Within r2SCAN+rVV10, lithium tellurite (Li2TeO3) (C2/c) (remark: or more) is found to have a m*_e along the heaviest axis of 50 m_e.

MnIrGa (I-4m2) was studied in r²SCAN, where its atomic volume equals 16.9 Å^3/atom.

Within r²SCAN, ordered Ga0.25Al0.75As (P-43m) is found to have a calculated energy band gap of 1.50 eV. In the lab, Ga0.25Al0.75As (alloy, F-43m) shows a band gap of 2.0 eV (300 K, indirect, Schottky barrier photoresponse).

KYS2 (R-3m) (-0.75% biaxial strain in the (0001) plane) was studied in GGA-PBEsol, where its lattice parameter along the a axis equals 3.961 Å, its c lattice constant equals 21.82 Å, its crystal density equals 3.228 g/cm3, its avg. NN distance r_NN equals 2.831 Å, its smallest first-neighbour distance of sulfur equals 2.728 Å and its longest S bond length in the first coordination shell equals 2.728 Å. When unstrained KYS2 (α-NaFeO2 type, R-3m) is measured, a = 4.022 Å (X-ray diffraction).

the (Ba, O) pair in the GaN host was studied in VASP (PBE+U), where its defect level above the VBM equals 0.7840 eV, its energy barrier for hole capture equals 0.0689 eV, its common logarithm of the hole capture coefficient C_h equals -7.29 cm³/s and its energy of the luminescence band equals 2.05 eV.

Within r²SCAN, BaFe2Ge2 (I4/mmm) is found to have a largest atom-resolved magnetic moment of 2.77 μB, a net magnetization of 0.00 T, a Fermi-level spin polarization magnitude of 0.0 % and an energy advantage of parallel spin alignment over the best alternative arrangement of -97 meV per magnetic atom.

ordered Cs0.5K0.5F (Fd-3m) was studied in r2SCAN+rVV10, where its crystal density equals 3.94 g/cm3 and its cohesive energy equals 3.79 eV/atom.

FeSi-type rhodium monosilicide (compare: structure) was studied in GGA-PBEsol, where its electronic band gap from the PBE functional revised for solids (PBEsol) equals 0.00 eV.

Within r²SCAN, ReP2O7 (P21) is found to have an atomic volume of 13.3 Å^3/atom.

the potassium gold telluride KAuTe (Pmma) was studied in r²SCAN, where its formation energy equals -0.77 eV/atom.

KScO2 (R-3m) was studied in HSE, where its calculated energy band gap equals 5.33 eV.

Within GGA-PBEsol, fluorite-type CuAl2 (Fm-3m) is found to have a density of states N(E) averaged over approximately E_F ± 0.2 eV of 0.276 states/eV per atom, an avg. Fermi velocity v_F of 11.48 10⁵ m/s, a polycrystalline shear modulus in the Voigt-Reuss-Hill approximation of 60.00 GPa, a polycrystalline Young's modulus (Hill) of 151.5 GPa, a C11 of 174.5 GPa and a C12 of 72.24 GPa. When CuAl2 (I4/mcm) is measured, the shear modulus is 41.4 GPa (4.2 K, ultrasonic pulse-echo). When CuAl2 (body-centred tetragonal, I4/mcm) is measured, the Young's modulus is 105 GPa.

fluorite-type barium difluoride was studied in G₀W₀@r2SCAN, where its minimum direct G0W0 band gap (r2SCAN starting point) equals 10.56 eV and its difference between the direct and fundamental band gaps (G0W0 from r2SCAN) equals 0.11 eV. Experiment gives it a smallest direct gap of 11.0 eV (far-UV reflectance).

Within GGA-PBEsol, ordered Sr0.5Ca0.5ZrO3 (P42mc) (remark: without LO-TO splitting) is found to have a highest phonon wavenumber at q = 0 (without LO–TO splitting) of 770 1/cm.

Cu2ZnO3 (I-4m2) was studied in r²SCAN, where its crystal density equals 5.98 g/cm3, its energy relative to the most stable decomposition products equals 45 meV per atom and its cohesive energy equals 3.98 eV/atom.

SrBePH (P4/nmm) was studied in r²SCAN, where its net spin moment equals 0.00 μB/atom.

Within r²SCAN, MoSCl (F-43m) is found to have an atomic volume of 19.4 Å^3/atom.

Within r2SCAN+rVV10, the potassium lutetium zinc telluride KLuZnTe3 (Cmcm) is found to have an atomic volume of 31.6 Å^3/atom.

ordered Mo0.5W0.5Si2 (Cmmm) was studied in DFT-LDA (remark: doubtful: it includes the strain energy of another functional's geometry), where its formation energy equals -0.51 eV/atom.

the potassium copper antimonide K5CuSb2 (P63/mmc) was studied in an independent-particle absorption spectrum (r2SCAN+rVV10, shifted to HSE06's gap), where its theoretical maximum solar cell efficiency for a film 50 nm thick equals 10.7 %, its optical anisotropy Δn (589 nm) equals 1.619, its n at 589 nm equals 3.36 and its calculated optical absorption edge minus bandgap equals 0.64 eV.

Within r²SCAN, SrPt3Be2 intermetallic (P6/mmm) is found to have a crystal density of 12.27 g/cm3, a cohesive energy of 5.30 eV/atom and a total DOS at the Fermi energy of 0.29 per eV per atom.

TlNbOBr4 (C2) was studied in vdW-DF3-opt2, where its calculated energy band gap equals 1.02 eV.

Within GGA-PBEsol, CaMgIn intermetallic (P-62m) is found to have a net spin moment of 0.00 μB/atom.

Within r²SCAN, Ta2W3CN4 (P-6m2) (under biaxial strain of -1% in the (11-20) plane) is found to have a strain perpendicular to the (11-20) plane of 0.668 %.